Within optB88-vdW, O6Si2Sn (space group No. 21) (at 5 gigapascals) is found to have an electron effective mass of 0.66 m_0.
Within DFT-r2SCAN, Ca2Ir3Ni (space group No. 166) is found to have a calculated electronic band gap of 0.0 eV.
Within DFT (LDA), TiRu3 (space group I4/mmm) (on the lattice of TiAl3) is found to have a calculated electronic band gap of 0.0 eV.
AsGa5N2P2 (space group No. 44) (-2% strain applied along the [010] axis) was studied in MACE-MPA-0 (machine-learned potential), where its volume equals 17 A^3/atom.
Within r²SCAN+rVV10, tin difluoride (SnF2) (space group No. 12) is found to have a m*_DOS,h of 3.6 m_0, a valence-band effective DOS at 300 K of 1.7e+20 cm^-3 and a valence-band separation E_v1 − E_v2 of 1.21 eV.
Li2O4SnSr (space group No. 121) was studied in r²SCAN with spin–orbit coupling, where its SOC-induced valence-band spin splitting equals 0.00 meV and its spin splitting of the conduction band equals 0.00 meV.
Within DFT-r2SCAN, the Co2CuFe9 (106) surface (space group No. 123) is found to have an E_vac − E_F of 4.8 eV.
a cubic BaO (100)/orthorhombic SrSnO3 (010) heterostructure was studied in r²SCAN+rVV10 with HSE06 band edges, where its VBO (BaO relative to SrSnO3) equals 0.616 eV and its CBO (BaO relative to SrSnO3) equals 0.269 eV.
CmSb5O12 (space group No. 166) was studied in r²SCAN shifted to the HSE06 gap, where its ordinary refractive index at 589 nm equals 2.05 and its refractive index n in the crystallographic c direction at λ = 589 nm equals 2.04.
Within DFT-r2SCAN, Ta3W2Mo (space group Cmmm) is found to have an unscreened Drude plasma frequency ħω_p of 7.48 eV, a lowest unscreened intraband plasma energy over electric-field directions of 7.18 eV, an energy of the lowest-lying plasmon of 15.05 eV, a negative of the ratio of the real to the imaginary part of the permittivity at 633 nm of 0.21, a fraction of incident sunlight absorbed by an opaque specimen of 35 % and a fraction of daylight transmitted by a 10-nm-thick film of 28 %.
Within DFT-HSE06, MgS8Ti3Zr (space group No. 166) is found to have a calculated direct gap E_g^dir of 0.40 eV.
Within r²SCAN with spin–orbit coupling, n-type carriers in Bi3O7Ta (space group No. 20) is found to have a maximum PF/τ at 300 K of 12 ×10¹⁰ W/(m K² s), a maximum PF/τ at 600 K of 21 ×10¹⁰ W/(m K² s) and a maximum PF/τ at 900 K of 24 ×10¹⁰ W/(m K² s).
Within r²SCAN+rVV10 shifted to the HSE06 gap, Bi3PaSe8Tl3 (space group No. 166) is found to have a calculated optical absorption onset relative to E_g of 0.00 eV, a photon energy hν at the 10 per micron onset of direct absorption of 2.51 eV, a linear absorption coefficient (direct transitions, 589 nm) of 1.5 per μm and an ideal solar conversion efficiency of a 0.5 micron thick PV cell without phonon-assisted absorption of 28.5 %.
Holes in CaGa2S4 (space group Cccm) was studied in HSE06 with spin–orbit coupling, where its maximum PF/τ at 300 K equals 18 ×10¹⁰ W/(m K² s), its maximum PF/τ at 600 K equals 37 ×10¹⁰ W/(m K² s) and its maximum PF/τ at 900 K equals 52 ×10¹⁰ W/(m K² s).
NaCl-type lanthanum monotelluride was studied in DFT-r2SCAN, where its ⟨ε_2^inter⟩ (λ = 800–2500 nm) equals 2.7, its volume-normalized absorption cross-section of a small spherical particle in water, averaged over λ = 700–1350 nm equals 22.7 μm² per μm³ and its volume-normalized absorption cross-section of a small spherical particle in water, averaged over λ = 400–700 nm equals 20.2 μm² per μm³.
A7 elemental phosphorus (space group No. 166) was studied in DFT-r2SCAN, where its highest phonon energy ħω_max equals 55 meV.
Within r²SCAN+rVV10, GaO3Sb (space group No. 148) (T/K = 600) is found to have a frequency below which phonons contribute 50% of κ_L of 44 cm-1 and a frequency below which phonons contribute 90% of κ_L of 140 cm-1.
Within r²SCAN+rVV10, C12H12CrO6 (space group No. 146) is found to have a Cr 3d PDOS per atom integrated over occupied states of 5.2, a centroid of the occupied Cr 3d PDOS (E_VBM = 0) of -1.22 eV, a H 1s PDOS per atom integrated over occupied states of 0.6, a centroid of the occupied H 1s PDOS (E_VBM = 0) of -6.14 eV, a C 2p PDOS per atom integrated over occupied states of 2.5 and a centroid of the occupied C 2p PDOS (E_VBM = 0) of -5.64 eV.
When Al2O3 (corundum, R-3c) is measured, the bulk modulus is 251 GPa. Within DFT-r2SCAN, Al2O3 (space group Pna21) is found to have a bulk modulus B_0 of 223 GPa.
AgO4SrV (space group No. 11) was studied in r²SCAN with spin–orbit coupling, where its SOC-induced valence-band spin splitting equals 0.00 meV, its valence-band linear Rashba/Dresselhaus spin-splitting coefficient equals 0.00 eV Å, its spin splitting of the conduction band equals 0.00 meV and its linear spin-splitting coefficient of the conduction band equals 0.00 eV Å.
Within r²SCAN+rVV10, CuFr2O2 (space group No. 139) is found to have a ΔH_f of -1.1 eV per atom.
Positive charge carriers (holes) in BaGa2S2Se2 (space group No. 66) was studied in r²SCAN with spin–orbit coupling, where its maximum PF/τ at 300 K equals 7.2 ×10¹⁰ W/(m K² s), its maximum PF/τ at 600 K equals 16 ×10¹⁰ W/(m K² s) and its maximum PF/τ at 900 K equals 24 ×10¹⁰ W/(m K² s).
Within r²SCAN+U, CuFeO(AsO4) (space group Pnma) is found to have a total magnetic moment per atom of 0.5 μB per atom.
A B interstitial in HfPd6Sn (space group No. 123) was studied in DFT-r2SCAN, where its binding energy of a single interstitial B atom equals -0.39 eV, its change in cell volume induced by one extra boron atom equals 9.2 Å3 and its change in the cell's net magnetic moment due to a single boron interstitial equals 0.00 Bohr magnetons.
Within DFT-r2SCAN, CuPd2Pt8 (space group No. 12) is found to have an unscreened Drude plasma frequency ħω_p of 4.76 eV, a lowest unscreened intraband plasma energy over electric-field directions of 3.57 eV, a negative of the ratio of the real to the imaginary part of the permittivity at 633 nm of 0.97, a fraction of incident sunlight absorbed by an opaque specimen of 22 %, a fraction of daylight transmitted by a 10-nm-thick film of 18 % and an energy width ΔE of the hyperbolic window of 0.00 eV.
Experimentally, Au (Fm-3m) has a volume of 16.96 Å³/atom (diffraction). Within vdW-DF-cx, gold (Au) is found to have a volume of 17 A^3/atom.
TaRhGe (space group F-43m) was studied in DFT-r2SCAN, where its Rh–Ge nearest-neighbor distance equals 2.57 Å and its Ta–Rh nearest-neighbor distance equals 2.57 Å.
CuNiPt (space group No. 107) was studied in DFT-r2SCAN, where its electronic density of states N(E_F) with SO coupling equals 0.98 per eV per atom and its atomization energy per atom with SOC equals 4.58 eV per atom.
CaGe2Y2 (space group No. 127) was studied in DFT-r2SCAN, where its G equals 50.1 GPa, its Young's modulus (Y) equals 120 GPa, its Poisson's ratio ν equals 0.20, its calculated density equals 4.88 g/cm³, its bulk modulus −V(∂P/∂V) equals 67.3 GPa and its A_U equals 0.18.
LaRh3Sb2 (space group No. 12) was studied in DFT-r2SCAN, where its ΔH_f equals -0.8 eV per atom.
Within DFT-r2SCAN, AsCdNaO4 (space group No. 62) is found to have a ν of the strongest IR band of 744 cm-1, an I_IR of the strongest band of 602 km/mol, a total IR intensity of 3044 km/mol and a highest LO frequency of the IR-active modes of 886 cm-1.
Within r²SCAN+rVV10, a random mixed crystal of LaCoxRu1−xSi (x = 0.25) (space group No. 129) is found to have a heat of mixing of 5.4 meV atom⁻¹, an alloy interaction parameter of 0.086 eV per shared site, a net spin magnetic moment per atom of 0.00 μB per atom, a calculated density of 6.86 g/cm³ and a deviation from Vegard's law, (V − V_Vegard)/V_Vegard of -0.4 %.